Values from experiment

compound & method & unit cell volume [Å³] \\
\hline
Ba6In5N (R-3c, hexagonal axes, Z = 6, 293 K, diffraction) & experiment & 2590 \\